{"compound": "CoCuTi", "space_group": "I4mm", "system": "+2.4% (001) biaxial strain, out-of-plane dimension fixed", "method": "PBEsol+DMFT", "electronic heat capacity coefficient [mJ/(mol K²)]": 12.456}
{"compound": "1T-NbTe2", "space_group": "P-3m1", "method": "PBEsol+DMFT", "electronic heat capacity coefficient [mJ/(mol K²)]": 5.817, "experiment": "NbTe2 (C2/m): Sommerfeld coefficient 3 mJ/(mol K²)"}
{"compound": "Co2PtCu4", "space_group": "P1", "method": "PBEsol+DMFT", "electronic heat capacity coefficient [mJ/(mol K²)]": 137.62}
{"compound": "FeIr5", "space_group": "Cmmm", "system": "+2.4% uniaxial strain along [100], other dimensions held", "method": "PBEsol+DMFT", "electronic heat capacity coefficient [mJ/(mol K²)]": 28.410}
{"compound": "Ba2Co3P3", "space_group": "Immm", "system": "fixed Ba2Pd3P3 cell", "method": "PBEsol+DMFT", "electronic heat capacity coefficient [mJ/(mol K²)]": 80.32}
{"compound": "CuPd5ReTi", "space_group": "Immm", "method": "PBEsol+DMFT", "electronic heat capacity coefficient [mJ/(mol K²)]": 31.960}
{"compound": "AlCFeNi2", "space_group": "P4/mmm", "method": "PBEsol+DMFT", "electronic heat capacity coefficient [mJ/(mol K²)]": 13.090}
{"compound": "Ru6CoCu", "space_group": "Pm-3", "method": "PBEsol+DMFT", "electronic heat capacity coefficient [mJ/(mol K²)]": 51.088}
{"compound": "Al5Co2Ni2Rh", "space_group": "P4/mmm", "method": "PBEsol+DMFT", "electronic heat capacity coefficient [mJ/(mol K²)]": 13.88}
{"compound": "Co2Fe3Mn3Ni2", "space_group": "P4mm", "method": "PBEsol+DMFT", "electronic heat capacity coefficient [mJ/(mol K²)]": 118.7}
{"compound": "MoPt3", "space_group": "P63/mmc", "method": "PBEsol+DMFT", "electronic heat capacity coefficient [mJ/(mol K²)]": 8.164}
{"compound": "NiSe2 (nickel diselenide)", "space_group": "P-3m1", "method": "PBEsol+DMFT", "electronic heat capacity coefficient [mJ/(mol K²)]": 3.462, "experiment": "NiSe2 (Pa-3): Sommerfeld coefficient 8.49 mJ/(mol K²) (by heat capacity)"}
{"compound": "GaMgNi2", "space_group": "P4/mmm", "system": "fixed MgPd2Ga cell", "method": "PBEsol+DMFT", "electronic heat capacity coefficient [mJ/(mol K²)]": 9.588}
{"compound": "TiZr3", "space_group": "Pmm2", "method": "PBEsol+DMFT", "electronic heat capacity coefficient [mJ/(mol K²)]": 10.124}
{"compound": "NbAu4", "space_group": "I4/m", "method": "PBEsol+DMFT", "electronic heat capacity coefficient [mJ/(mol K²)]": 15.115}
{"compound": "Ni5Pd", "space_group": "P-62m", "method": "PBEsol+DMFT", "electronic heat capacity coefficient [mJ/(mol K²)]": 164.10}